Computed values

Formula, Symmetry, Case, measured, Functional, Result
rhombohedral ZnSiN₂, "R3m, No. 160", -, -, PBEsol on HSE06 bands + SOC, "spherically averaged electron mobility μn (300 K) 800.5 cm² V⁻¹ s⁻¹; μe,ab (300 K) 940.0 cm² V⁻¹ s⁻¹; electron mobility along the c axis at room temperature 521.5 cm² V⁻¹ s⁻¹; electron mobility (strain-plane average, 300 K) 730.8 cm² V⁻¹ s⁻¹; cross-plane electron mobility (normal to the strained plane, 300 K) 940.0 cm² V⁻¹ s⁻¹; hole mobility at room temperature averaged over x, y and z 52.22 cm² V⁻¹ s⁻¹"
orthorhombic KAlH₂, "Cmcm, No. 63", -, -, PBEsol on HSE06 bands + SOC, "spherically averaged electron mobility μn (300 K) 70.90 cm² V⁻¹ s⁻¹; hole mobility at room temperature averaged over x, y and z 12.88 cm² V⁻¹ s⁻¹"
BaCaSn, P4/nmm, -, -, PBEsol on HSE06 bands + SOC, "spherically averaged electron mobility μn (300 K) 215.5 cm² V⁻¹ s⁻¹; μe,ab (300 K) 273.9 cm² V⁻¹ s⁻¹; electron mobility along the c axis at room temperature 98.91 cm² V⁻¹ s⁻¹"
ScInAl2N4, C2/m, -, -, PBEsol on HSE06 bands + SOC, "spherically averaged electron mobility μn (300 K) 180.2 cm² V⁻¹ s⁻¹; electron mobility (strain-plane average, 300 K) 232.9 cm² V⁻¹ s⁻¹; cross-plane electron mobility (normal to the strained plane, 300 K) 74.57 cm² V⁻¹ s⁻¹"
beta-TeO₃, -, -, -, PBEsol on HSE06 bands + SOC, "spherically averaged electron mobility μn (300 K) 100.4 cm² V⁻¹ s⁻¹; μe,ab (300 K) 90.57 cm² V⁻¹ s⁻¹; electron mobility along the c axis at room temperature 120.1 cm² V⁻¹ s⁻¹; electron mobility (strain-plane average, 300 K) 90.57 cm² V⁻¹ s⁻¹; cross-plane electron mobility (normal to the strained plane, 300 K) 120.1 cm² V⁻¹ s⁻¹"
tetragonal GaAlN₂, "P4/nmm, No. 129", -, "Al0.5Ga0.5N (alloy, P63mc): electron mobility = 33.6 cm²/(V s) (film, doped, 1.4e+18 carriers per cm³, 295 K, Hall mobility, van der Pauw Hall effect), electron mobility = 74 cm²/(V s) (film, 4.4e+18 carriers per cm³, n-type, Si-In co-doped); Al0.5Ga0.5N (alloy, wurtzite, P63mc): hole mobility = 2.7 cm²/(V s) (film, 2.2e+17 carriers per cm³, p-type, Mg-doped, on AlN/sapphire template)", PBEsol on HSE06 bands + SOC, "spherically averaged electron mobility μn (300 K) 525.3 cm² V⁻¹ s⁻¹; μe,ab (300 K) 559.5 cm² V⁻¹ s⁻¹; electron mobility along the c axis at room temperature 456.7 cm² V⁻¹ s⁻¹; electron mobility (strain-plane average, 300 K) 559.5 cm² V⁻¹ s⁻¹; cross-plane electron mobility (normal to the strained plane, 300 K) 456.7 cm² V⁻¹ s⁻¹; hole mobility at room temperature averaged over x, y and z 131.8 cm² V⁻¹ s⁻¹"
orthorhombic InAl₂NP₂, "Imm2, No. 44", ε_biax = +3% in the (001) plane, -, PBEsol on HSE06 bands + SOC, "spherically averaged electron mobility μn (300 K) 958.1 cm² V⁻¹ s⁻¹; electron mobility (strain-plane average, 300 K) 829.9 cm² V⁻¹ s⁻¹; cross-plane electron mobility (normal to the strained plane, 300 K) 1215 cm² V⁻¹ s⁻¹; hole mobility at room temperature averaged over x, y and z 127.3 cm² V⁻¹ s⁻¹; mean μp within the strained plane at room temperature 147.6 cm² V⁻¹ s⁻¹; μh (300 K, perpendicular to the strained plane) 86.54 cm² V⁻¹ s⁻¹"
trigonal CaGaGeH, "P3m1, No. 156", -, -, PBEsol on HSE06 bands + SOC, "spherically averaged electron mobility μn (300 K) 197.0 cm² V⁻¹ s⁻¹; μe,ab (300 K) 267.5 cm² V⁻¹ s⁻¹; electron mobility along the c axis at room temperature 56.06 cm² V⁻¹ s⁻¹; hole mobility at room temperature averaged over x, y and z 454.8 cm² V⁻¹ s⁻¹; μh (⊥ c, 300 K) 591.7 cm² V⁻¹ s⁻¹; hole mobility along the c axis at room temperature 180.9 cm² V⁻¹ s⁻¹"
ScGa2AlN4, P-4m2, -2% biaxial strain in the (110) plane, -, PBEsol on HSE06 bands + SOC, "spherically averaged electron mobility μn (300 K) 645.5 cm² V⁻¹ s⁻¹; electron mobility (strain-plane average, 300 K) 590.1 cm² V⁻¹ s⁻¹; cross-plane electron mobility (normal to the strained plane, 300 K) 756.4 cm² V⁻¹ s⁻¹; hole mobility at room temperature averaged over x, y and z 89.55 cm² V⁻¹ s⁻¹; mean μp within the strained plane at room temperature 92.15 cm² V⁻¹ s⁻¹; μh (300 K, perpendicular to the strained plane) 84.34 cm² V⁻¹ s⁻¹"
2H-MoTe₂, "P6₃/mmc, No. 194", -1.5% [0001] uniaxial strain, -, PBEsol on HSE06 bands + SOC, "spherically averaged electron mobility μn (300 K) 157.9 cm² V⁻¹ s⁻¹; longitudinal electron mobility (parallel to stress, 300 K) 167.8 cm² V⁻¹ s⁻¹; mean transverse electron mobility (⊥ to the loading axis, 300 K) 153.0 cm² V⁻¹ s⁻¹; hole mobility at room temperature averaged over x, y and z 88.28 cm² V⁻¹ s⁻¹; hole mobility along the stress direction at room temperature 50.63 cm² V⁻¹ s⁻¹; average hole mobility perpendicular to the stress at room temperature 107.1 cm² V⁻¹ s⁻¹"
monoclinic ScGaAl₂N₄, "Pm, No. 6", -, -, PBEsol on HSE06 bands + SOC, "spherically averaged electron mobility μn (300 K) 543.9 cm² V⁻¹ s⁻¹; electron mobility (strain-plane average, 300 K) 668.6 cm² V⁻¹ s⁻¹; cross-plane electron mobility (normal to the strained plane, 300 K) 294.4 cm² V⁻¹ s⁻¹"